First-principles data

crystal & symmetry & system & experiment & method & remark & result \\
\hline
BaNbV2O8 & #164 & - & - & r2SCAN+U & - & reflectivity for light of wavelength 450 nm 13 %; reflectivity for light of wavelength 550 nm 11 %; reflectivity for light of wavelength 633 nm 9 %; reflectivity for light of wavelength 650 nm 8 % \\
Ti2Ta5 & #139 & - & - & MACE-MPA-0 (machine-learned potential) & - & formation energy 0.04 eV atom⁻¹ \\
Ta2NbS6 & #162 & - & - & r2SCAN+D4 & - & volume per atom 19.8 Å3/atom \\
B-V2O5 & C2/c & electrons & - & r2SCAN with spin–orbit coupling & - & Seebeck coefficient S at T = 300 K and doping concentration 1e+18 cm⁻³ -646 μV K⁻¹; Seebeck coefficient S at T = 300 K and doping concentration 1e+19 cm⁻³ -448 μV K⁻¹; Seebeck coefficient S at T = 300 K and doping concentration 1e+20 cm⁻³ -252 μV K⁻¹; Seebeck coefficient S at T = 300 K and doping concentration 1e+21 cm⁻³ -77 μV K⁻¹ \\
Hf5CoSn3 & P63/mcm & - & - & DFT (r2SCAN) & - & mean Hf Bader volume 16.3 Å3; mean Co Bader volume 18.3 Å3; mean Sn Bader volume 27.7 Å3 \\
Mn3Co4Ge & #139 & +0.8% biaxial strain in the (100) plane & - & PET-OMat-S (machine-learned potential) & - & min. optical phonon freq. at Γ (imag. as negative) 158.6 cm-1 \\
Fr(NH3)NH2 & #62 & - & - & r2SCAN with spin–orbit coupling & - & SOC-induced valence-band spin splitting 0.00 meV; linear-in-k valence-band spin-splitting parameter 0.00 eV Å; spin splitting of the conduction band 0.00 meV; conduction-band spin-splitting coefficient α 0.00 eV Å \\
a-SnO2–In2O3–ZnO–Ga2O3 (37.7 mol% SnO2, 18.2 mol% In2O3, 32.5 mol% ZnO, 11.7 mol% Ga2O3) & - & - & - & r2SCAN+rVV10 & a learned potential made the glass; this method failed its lab check; its conductivities tend to be low & κ at 300 K in the Allen-Feldman model 0.798 W/m·K; thermal diffusivity coefficient at 300 K 0.312 mm²/s \\
PtGe2Te2S2 & #12 & - & - & r2SCAN+rVV10 & - & volume per atom 23.7 Å3/atom \\
SrCu2Si (0001) & #166 & top layer Sr, then Cu and, on the other side, top layer Cu, then Si & - & DFT (r2SCAN) & - & mean E_surf 0.88 J/m^2; average isotropic surface stress (positive = tensile) 0.5 N/m \\
half-Heusler ScPtSb & - & Ge substituting for Sb, in the growth that favours it most & - & r2SCAN with HSE06 band edges & - & ΔEf(q = 0) with the Fermi energy at the VBM 0.07 eV; ΔEf(q = -1) with the Fermi energy at the VBM 0.09 eV \\
ScAs3O9 & Cc & - & - & DFT (r2SCAN) & - & elastic stiffness constant C46 1.1 GPa \\
HfSb2 & #139 & - & HfSb2 (Pnnm): volume = 24.00 Å³/atom (diffraction) & DFT (PBEsol) & - & volume per atom 22.1 Å3/atom \\
KCeVO5 & #15 & - & - & DFT (r2SCAN) & - & formation energy relative to the convex hull 42 meV atom⁻¹; E_coh 5.90 eV atom⁻¹; crystallographic density Dx 3.87 g/cc \\
Ni4B3 & #62 & at 600 K & - & DFT (r2SCAN) & - & frequency below which phonons contribute 50% of κL 84 cm-1; frequency below which phonons contribute 90% of κL 198 cm-1 \\
GeSiSe3 & #12 & - & - & DD-r2SCANH with spin-orbit coupling & - & lowest direct band-to-band transition energy minus band gap in DD-r2SCANH 0.03 eV \\